Computed values

When ordered Mg0.25Zn0.75Se [I-42m] is calculated with r2SCAN, harmonic, at constant volume, the harmonic heat capacity at 298 K by r2SCAN is 47.0 J/(mol K).
We ran r2SCAN, harmonic on BaO [F-43m] and found that its ratio of the lowest phonon gap's upper edge to its lower (1 if there is no gap) by r2SCAN is 1.49, its zero-point energy by r2SCAN is 35.2 meV per atom and its vibrational entropy at 298 K by r2SCAN is 69.2 J/(mol K). In experiments on BaO (Fm-3m), the standard entropy is 70.42 J/(mol K) (298 K).
When NiPtIr2 [Pmm2] is calculated with PBEsol+DMFT, the electronic heat capacity coefficient γ is 12.288 mJ/(mol K²).
When Ga2Al2Co2Mn [P4mm] is calculated with PBEsol+DMFT, the electronic heat capacity coefficient γ is 37.660 mJ/(mol K²).
When KF [P6_3/mmc] is calculated with r2SCAN, harmonic, at constant volume, the harmonic heat capacity at 298 K by r2SCAN is 47.0 J/(mol K). In the lab, KF (Fm-3m) shows a heat capacity of 49 J/(mol K) (300 K).
We ran r2SCAN meta-GGA on CsLi2(OH)3 [P21/m] and found that its vibrational entropy (50 K) is 18.9 J/(mol K), its vibrational entropy (100 K) is 52.2 J/(mol K), its vibrational entropy (200 K) is 115.2 J/(mol K), its vibrational entropy (298 K) is 168.3 J/(mol K), its vibrational entropy (600 K) is 286.2 J/(mol K) and its vibrational entropy (1000 K) is 383.4 J/(mol K).
We ran PBEsol+DMFT on Cu2Co3W [P4/mmm] and found that its electronic heat capacity coefficient γ is 69.54 mJ/(mol K²).
When B19 RhMo [Pmma] is calculated with PBEsol+DMFT, the electronic heat capacity coefficient γ is 4.058 mJ/(mol K²).
We ran PBEsol+DMFT on ordered Hf0.75Ti0.25Fe [P4/mmm] and found that its electronic heat capacity coefficient γ is 2.286 mJ/(mol K²).
We ran r2SCAN meta-GGA on Hf2CuGe2 [C2/m] and found that its energy above hull is 21 meV/atom, its cohesive energy is 5.46 eV/atom, its states at Fermi level is 0.37 per eV per atom, its unenhanced Sommerfeld coefficient is 4.40 mJ/(mol K²), its density is 11.25 g/cm³ and its formation energy with spin-orbit coupling is -0.585 eV/atom.
When NbS [Cm] is calculated with r2SCAN meta-GGA, the energy above hull is 92 meV/atom, the cohesive energy is 5.75 eV/atom, the states at Fermi level is 0.18 per eV per atom, the unenhanced Sommerfeld coefficient is 0.84 mJ/(mol K²) and the density is 6.20 g/cm³.
We ran r2SCAN meta-GGA on MgZrGa [I4/mmm] and found that its energy above hull is 54 meV/atom, its cohesive energy is 3.84 eV/atom, its states at Fermi level is 0.36 per eV per atom, its unenhanced Sommerfeld coefficient is 2.55 mJ/(mol K²) and its density is 5.26 g/cm³.
When PdAgCs2F6 [Fm-3m] is calculated with r2SCAN meta-GGA, the energy above hull is 0.0 meV/atom, the cohesive energy is 3.50 eV/atom, the states at Fermi level is 0.15 per eV per atom, the unenhanced Sommerfeld coefficient is 3.6 mJ/(mol K²) and the density is 5.73 g/cm³.
We ran r2SCAN+rVV10 on In6GaBi4 [P-6m2] and found that its energy above hull is 143 meV/atom, its cohesive energy is 2.53 eV/atom, its states at Fermi level is 0.44 per eV per atom, its unenhanced Sommerfeld coefficient is 11.3 mJ/(mol K²), its density is 8.32 g/cm³ and its formation energy with spin-orbit coupling is 0.102 eV/atom.
We ran PBEsol+DMFT on NiRu2 [I4/mmm] and found that its electronic heat capacity coefficient γ is 13.896 mJ/(mol K²).
When La0.64Hf0.3Zr0.06Ox glass is calculated with r2SCAN+rVV10 (remark: a learned potential made the glass), the vibrational entropy at 300 K is 2.93 k_B per atom and the zero-point energy is 55.0 meV/atom.
We ran r2SCAN meta-GGA on CuPdIrMg3Y3 [P-6] and found that its energy above hull is 0.0 meV/atom, its cohesive energy is 4.17 eV/atom, its states at Fermi level is 0.73 per eV per atom, its unenhanced Sommerfeld coefficient is 15.57 mJ/(mol K²), its density is 6.14 g/cm³ and its formation energy with spin-orbit coupling is -0.546 eV/atom.
When CoFeYB2 [I-4m2] is calculated with r2SCAN meta-GGA, the energy above hull is 49 meV/atom, the cohesive energy is 5.60 eV/atom, the states at Fermi level is 0.22 per eV per atom, the unenhanced Sommerfeld coefficient is 2.60 mJ/(mol K²) and the density is 6.23 g/cm³.
When H2SeO4 [P212121] is calculated with r2SCAN+rVV10, the vibrational entropy (100 K) is 38.5 J/(mol K), the vibrational entropy (200 K) is 81.2 J/(mol K), the vibrational entropy (298 K) is 116.2 J/(mol K), the vibrational entropy (600 K) is 198.8 J/(mol K) and the vibrational entropy (1000 K) is 272.3 J/(mol K).
We ran r2SCAN+rVV10 on Sn4PaS7 [Cm] and found that its energy above hull is 67 meV/atom, its cohesive energy is 4.34 eV/atom, its states at Fermi level is 0.40 per eV per atom, its unenhanced Sommerfeld coefficient is 11.3 mJ/(mol K²), its density is 5.00 g/cm³ and its formation energy with spin-orbit coupling is -0.820 eV/atom.
We ran r2SCAN meta-GGA on RuAcPN [P4/nmm] and found that its energy above hull is 0.0 meV/atom, its cohesive energy is 5.78 eV/atom, its states at Fermi level is 0.26 per eV per atom, its unenhanced Sommerfeld coefficient is 2.48 mJ/(mol K²), its density is 9.21 g/cm³ and its formation energy with spin-orbit coupling is -1.276 eV/atom.
We ran a learned potential, harmonic, on a structure that the potential relaxed and DFT didn't on Ga5As3Te3 [Pmm2] and found that its ratio of the lowest phonon gap's upper edge to its lower (1 if there is no gap) by a learned potential is 1, its zero-point energy by a learned potential is 29.5 meV per atom and its vibrational entropy at 298 K by a learned potential is 399 J/(mol K).
We ran a learned potential, harmonic, on a structure that the potential relaxed and DFT didn't on LaAsO4 [I4_1/a] and found that its ratio of the lowest phonon gap's upper edge to its lower (1 if there is no gap) by a learned potential is 1.07, its zero-point energy by a learned potential is 72.3 meV per atom and its vibrational entropy at 298 K by a learned potential is 117.0 J/(mol K).
We ran r2SCAN meta-GGA on Nb2Hf2CN3 [Pmmm] and found that its lowest optical phonon at the zone centre (negative if imaginary) is 103.5 cm⁻¹, its mean linear thermal expansion coefficient at 300 K is 5.909 10⁻⁶/K, its mean Grüneisen parameter at 300 K is 1.773, its heat capacity at constant pressure at 300 K is 159.76 J/(mol K) and its entropy at 298.15 K is 172.56 J/(mol K).
We ran r2SCAN+U on Rb2Ni2TeO6 [C2/m] and found that its isochoric heat capacity (50 K) is 42 J/(mol K), its isochoric heat capacity (100 K) is 99 J/(mol K), its isochoric heat capacity (200 K) is 178 J/(mol K), its isochoric heat capacity (298 K) is 219 J/(mol K), its isochoric heat capacity (600 K) is 257 J/(mol K) and its isochoric heat capacity (1000 K) is 268 J/(mol K).
We ran r2SCAN meta-GGA on PdRhTi2 [I4/mmm] and found that its energy above hull is 43 meV/atom, its cohesive energy is 5.38 eV/atom, its states at Fermi level is 0.87 per eV per atom, its unenhanced Sommerfeld coefficient is 8.24 mJ/(mol K²) and its density is 8.40 g/cm³.
We ran r2SCAN meta-GGA on CuNiMg4La2 [Amm2] and found that its energy above hull is 0.0 meV/atom, its cohesive energy is 3.10 eV/atom, its states at Fermi level is 0.46 per eV per atom, its unenhanced Sommerfeld coefficient is 8.64 mJ/(mol K²) and its density is 4.52 g/cm³.
When AgSe3I [Pmna] is calculated with r2SCAN+rVV10, the isochoric heat capacity (50 K) is 66.0 J/(mol K), the isochoric heat capacity (100 K) is 97.5 J/(mol K), the isochoric heat capacity (200 K) is 116.0 J/(mol K), the isochoric heat capacity (298 K) is 120.5 J/(mol K), the isochoric heat capacity (600 K) is 123.5 J/(mol K) and the isochoric heat capacity (1000 K) is 124.5 J/(mol K).
We ran harmonic phonons (r2SCAN, with PBEsol+U's Born charges) on Ca3Mo2O7 [Cmc21] (element: O) and found that its ratio of the lowest phonon gap's upper edge to its lower (1 if there is no gap) by r2SCAN is 1.01, its zero-point energy by r2SCAN is 60.3 meV per atom, its vibrational entropy at 298 K by r2SCAN is 239 J/(mol K), its harmonic heat capacity at 298 K by r2SCAN is 240 J/(mol K), its mean frequency of O's vibrations by r2SCAN is 396 cm⁻¹ and its mean force constant of O by r2SCAN is 169 N/m.
When Ni2Al3 with 4 of 12 Al atoms replaced by Ga is calculated with r2SCAN meta-GGA, the volume change on forming from the elements is -6.50 %, the heat of formation is -0.5816 eV/atom and the energy above competing phases is -0.0118 eV/atom.
When OsCl4 [Cmmm] is calculated with r2SCAN+rVV10, the vibrational entropy (50 K) is 21.5 J/(mol K), the vibrational entropy (100 K) is 55.5 J/(mol K), the vibrational entropy (200 K) is 115.5 J/(mol K), the vibrational entropy (298 K) is 159.0 J/(mol K), the vibrational entropy (600 K) is 241.5 J/(mol K) and the vibrational entropy (1000 K) is 304.5 J/(mol K).
We ran r2SCAN meta-GGA on LiKSi2O5 [P2_1] and found that its isochoric heat capacity (50 K) is 27.0 J/(mol K), its isochoric heat capacity (100 K) is 62.1 J/(mol K), its isochoric heat capacity (200 K) is 114.3 J/(mol K), its isochoric heat capacity (298 K) is 147.6 J/(mol K), its isochoric heat capacity (600 K) is 195.3 J/(mol K) and its isochoric heat capacity (1000 K) is 212.4 J/(mol K).